{"formula": "Ti4TaC5", "sg": "I4/m", "xc": "r2SCAN", "volume [Å³ per atom]": 10.3}
{"formula": "Fe2CoPd9", "sg": "P4/mmm", "xc": "PET-OMat-S (machine-learned potential)", "volume [Å³ per atom]": 14.6}
{"formula": "Co2AlSi2", "sg": "P-3m1", "xc": "r2SCAN", "volume [Å³ per atom]": 12.0}
{"formula": "VSSe", "sg": "Cm", "case": "spins alternating (010) planes", "xc": "r2SCAN+D3(BJ)", "volume [Å³ per atom]": 18.5}
{"formula": "LaLuSe3", "sg": "Pnma", "xc": "MACE-MPA-0+D3(BJ) (machine-learned potential)", "volume [Å³ per atom]": 26.4}
{"formula": "K3TlBi2Se6", "sg": "C2/m", "xc": "r2SCAN+rVV10", "volume [Å³ per atom]": 29.5}
{"formula": "P2SSe2", "sg": "C2/m", "xc": "LDA", "volume [Å³ per atom]": 19.7}
{"formula": "Ba3La3AlGa2Si3", "sg": "C2", "xc": "PET-OMat-S (machine-learned potential)", "volume [Å³ per atom]": 30.5}
{"formula": "YSn2", "sg": "Cmcm", "case": "+1.2% biaxial strain in the (001) plane", "xc": "PBEsol", "volume [Å³ per atom]": 25.7}
{"formula": "FeZnSn2O6", "sg": "R3", "xc": "r2SCAN", "volume [Å³ per atom]": 11.6}
{"formula": "YZrFe4", "sg": "F-43m", "xc": "r2SCAN", "volume [Å³ per atom]": 15.8}
{"formula": "SrCrF6", "sg": "R-3", "xc": "r2SCAN+U", "volume [Å³ per atom]": 14.9, "lab value": "SrCrF6 (R-3m): volume 12.52 Å³/atom (diffraction)"}
{"formula": "Nb2TaMo", "sg": "C2/m", "xc": "rVV10", "volume [Å³ per atom]": 18.0}
{"formula": "Ti3WGa2", "sg": "P4/mmm", "xc": "r2SCAN", "volume [Å³ per atom]": 15.8}
{"formula": "Fe2(SeO3)2(SeO4)", "sg": "C2/c", "xc": "r2SCAN+U", "volume [Å³ per atom]": 14.5}
{"formula": "Pt2CdGa", "sg": "P4/mmm", "xc": "PET-OMat-S (machine-learned potential)", "volume [Å³ per atom]": 16.4}
{"formula": "Cs2PtSe2", "sg": "Immm", "xc": "r2SCAN+rVV10", "volume [Å³ per atom]": 31.5}
{"formula": "MoCr2Ir5", "sg": "Fmm2", "xc": "r2SCAN", "volume [Å³ per atom]": 14.0}
{"formula": "Sn2PbSi5", "sg": "P-42m", "case": "-2.25% uniaxial strain along [001]", "xc": "PET-MAD-S 1.6 (machine-learned potential)", "volume [Å³ per atom]": 25.8}
{"formula": "Y2ScRuGa3Ge2", "sg": "Amm2", "xc": "r2SCAN", "volume [Å³ per atom]": 18.9}
{"formula": "Ba2CdH6", "sg": "P-3m1", "xc": "TM", "volume [Å³ per atom]": 14.1}
{"formula": "Ta6IrAu", "sg": "Pm-3", "xc": "r2SCAN", "volume [Å³ per atom]": 17.3}
{"formula": "Nb4BTe5", "sg": "C2/m", "xc": "r2SCAN", "volume [Å³ per atom]": 23.1}
{"formula": "Ag8Zn3Ga2", "sg": "C2/m", "xc": "r2SCAN", "volume [Å³ per atom]": 17.4}
{"formula": "ordered Sr0.5Ca0.5ScPO", "sg": "Pm", "xc": "WC", "volume [Å³ per atom]": 22.1}
{"formula": "Mg3PbH2", "sg": "Cmcm", "xc": "SevenNet-l3i5 (machine-learned potential)", "remark": "doubtful: it relaxed to a cell whose proportions differ from the given one's by over 8%", "volume [Å³ per atom]": 16.7}
{"formula": "ZnIn3AsSe4", "sg": "P1", "xc": "r2SCAN+rVV10", "volume [Å³ per atom]": 27.3}
{"formula": "Ti5WFe4", "sg": "P4/mmm", "xc": "r2SCAN", "volume [Å³ per atom]": 13.4}
{"formula": "Cs2Ag2PbBr6", "sg": "C2/m", "xc": "r2SCAN+rVV10", "volume [Å³ per atom]": 36.5}
{"formula": "IrPt3Pb4", "sg": "P2_1/m", "xc": "r2SCAN", "volume [Å³ per atom]": 21.9}
{"formula": "FeAu2", "sg": "C2/m", "xc": "r2SCAN", "volume [Å³ per atom]": 15.9}
{"formula": "BaLa2MgCo", "sg": "P4/mmm", "xc": "r2SCAN", "volume [Å³ per atom]": 32.0}